Simulation summary

Within DFT-r2SCAN, monoclinic Sr2RhGa2 (No. 12) is found to have a volume of 25.7 Å³/atom.
Within rev-vdW-DF2, tetra-auricupride (AuCu) is found to have a volume of 14.8 Å³/atom. In experiments on it, the volume is 14.39 Å³/atom (diffraction).
FeOTe (Cmmm) was studied in DFT-r2SCAN, where its volume equals 17.0 Å³/atom.
Within HSE06 + SOC, tetragonal Al2BiSb (No. 122) is found to have a undoped Seebeck coefficient with scattering by density of states (600 K) of -710 μV/K and a undoped Seebeck coefficient with scattering by density of states (900 K) of -451 μV/K.
Within DFT-r2SCAN, cubic Y4Sn3 (No. 220) is found to have a mean Bader charge (Y) of 1.57 e and a mean Bader charge (Sn) of -2.09 e.
an indium arsenide/InAs0.625P0.375 heterostructure on a (001) InAs substrate was studied in HSE06 + SOC, where its electron barrier from the first layer into the second equals 0.167 eV, its hole barrier from the first layer into the second equals 0.091 eV, its theoretical first layer's gap equals 0.300 eV and its theoretical second layer's gap equals 0.558 eV.
CsCl-type VRu (211) was studied in DFT-r2SCAN, where its surface energy equals 2.70 J/m2.
triclinic C24H26N6O4 (No. 2) was studied in r²SCAN+rVV10 shifted to the HSE06 gap, where its onset of direct absorption at 1 per μm equals 4.06 eV, its theoretical onset above band gap equals 0.04 eV, its onset of direct absorption at 10 per μm equals 4.08 eV, its direct absorption at 589 nm equals 0.00 per μm and its efficiency of an ideal solar cell 0.5 μm thick by direct absorption equals 0.0 %.
Within Stillinger-Weber (force field), orthorhombic ordered Hg0.4Zn0.6S0.4Te0.6 (No. 44) (+2% uniaxial strain along [100], other dimensions held) (remark: without LO-TO splitting) is found to have a highest zone-center phonon frequency of 404 cm-1.
Within DFT-r2SCAN, orthorhombic TiPd2Zn (No. 59) is found to have a nearest neighbours (Ti–Pd) of 2.64 Å and a nearest neighbours (Pd–Zn) of 2.67 Å.
Within r²SCAN+rVV10, monoclinic Ba12Sb5P2 (No. 12) is found to have a nearest neighbours (Ba–P) of 3.12 Å and a nearest neighbours (Ba–Sb) of 3.44 Å.
orthorhombic Pd2PtAg5 (No. 55) was studied in DFT-r2SCAN, where its absorption of a small sphere in water (400 to 700 nm) equals 22 μm²/μm³ and its absorption of a small sphere in water (700 to 1350 nm) equals 5.5 μm²/μm³.
rhombohedral Ca3Ni8Sn (No. 160) was studied in DFT-r2SCAN, where its mean Bader charge (Ca) equals 1.25 e, its mean Bader charge (Ni) equals -0.49 e and its mean Bader charge (Sn) equals 0.17 e.
Within DFT-PBEsol, CsI2 (C2/m) (-2% biaxial strain in the (100) plane) is found to have a lowest optical phonon at the zone centre (negative if imaginary) of 13.58 cm⁻¹, a mean electronic relative permittivity of 4.786 and a long-wavelength refractive index (mean over directions) of 2.188.
Within r²SCAN + SOC, Mn3FePd12 (P4/mmm) is found to have a spin magnetisation of 0.96 T.
Within DFT-r2SCAN, orthorhombic MgZn2Al (No. 63) is found to have a permittivity at 633 nm (ε1) of -17 and a permittivity at 633 nm (ε2) of 43.
Zn3B7O13Cl boracite was studied in DFT-r2SCAN, where its electrons per atom (filled shells, Zn 3d) equals 10, its band centre from the valence band top (filled shells, Zn 3d) equals -4.23 eV, its electrons per atom (filled shells, B 2p) equals 1.1, its band centre from the valence band top (filled shells, B 2p) equals -5.58 eV, its electrons per atom (filled shells, O 2p) equals 5.0 and its band centre from the valence band top (filled shells, O 2p) equals -3.37 eV.
monoclinic TlNiS (No. 14) was studied in r²SCAN+rVV10, where its field gradient Vzz (Tl) equals -24.7 ×10²¹ V/m², its field gradient's asymmetry (Tl) equals 0.46, its field gradient Vzz (Ni) equals -1.80 ×10²¹ V/m², its field gradient's asymmetry (Ni) equals 0.68, its quadrupole coupling size (Ni) equals 7.06 MHz and its highest NQR line (Ni) equals 3.79 MHz.
Heusler AgAuZn2 was studied in DFT-r2SCAN, where its elastic constant (C11) equals 133 GPa, its elastic constant (C12) equals 119 GPa and its elastic constant (C44) equals 59.9 GPa.
orthorhombic HfCoSi (No. 62) was studied in r²SCAN + SOC, where its orbital moments (spins along a, Co) equals 0.041 μB and its orbital moments (spins along b, Co) equals 0.057 μB.
monoclinic Nb2V2C3 (No. 12) was studied in DFT-r2SCAN, where its rms displacement along one axis at 0 K (Nb) equals 0.031 Å, its rms displacement along one axis at 0 K (V) equals 0.036 Å and its rms displacement along one axis at 0 K (C) equals 0.050 Å.
Sr2InOsO6 (P21/c) was studied in DFT-r2SCAN, where its electron mass (at 10° from the normal to the ab plane) equals 2.0 m_e, its electron mass (along b) equals 3.3 m_e and its electron mass (at 10° from a) equals 3.3 m_e.
Within DFT-HSE06, orthorhombic TlIn2F7 (No. 44) is found to have a theoretical band gap of 5.06 eV.
Within vdW-DF3-opt2, Rb2GeBr2I2 (I4/mmm) is found to have a volume of 38.4 Å³/atom.